How well do first-principles methods describe Cu (Fm-3m)?

### Heat capacity at 300 K
| source | value | notes |
|---|---|---|
| expt. | 24.5 J/(mol K) | heat capacity, 300 K |
| first-order quasi-harmonic phonons in HSE06 (with r2SCAN's k-mesh correction) | 24.7 J/(K mol Cu) | calculated |
| LDA | 24.11 J/(K mol Cu) | calculated |
| PBEsol | 24.24 J/(K mol Cu) | calculated |
| r2SCAN, quasi-harmonic to first order, at constant pressure, with the electrons' part, if any | 24.4 J/(K mol Cu) | calculated |
| r²SCAN | 24.29 J/(K mol Cu) | calculated |
| PET-OMAD-S (machine-learned potential) | 24.19 J/(K mol Cu) | calculated |
| PBE | 24.6 J/(K mol Cu) | calculated |

### Shear modulus
| source | value | notes |
|---|---|---|
| expt. | 48.3 GPa | fcc |
| expt. | 46 GPa | fcc |
| expt. | 45 GPa | fcc |
| expt. | 44 GPa | approximate |
| BEEF-vdW | 45.3 GPa | calculated |
| optB88-vdW | 47.5 GPa | calculated |
| r²SCAN | 57.5 GPa | calculated |
| MS2 | 61.4 GPa | calculated |
| vdW-DF-cx | 57 GPa | calculated |
| SevenNet-0 (machine-learned potential) | 37.86 GPa | calculated |
| PBE | 50.55 GPa | calculated |
| r2SCAN+rVV10 | 60.06 GPa | calculated |
| r2SCAN+D4 | 60 GPa | calculated |
| MEAM (force field) | 51.51 GPa | calculated |
| OFR2 | 59.7 GPa | calculated |
| PW91 | 48.95 GPa | calculated |
| LDA | 64.19 GPa | calculated |
| PBEsol | 58.83 GPa | calculated |

### Mean speed of sound
| source | value | notes |
|---|---|---|
| expt. | 2.612 km/s | Debye average of CRC Handbook measured speeds |
| r²SCAN | 2.8 km/s | calculated |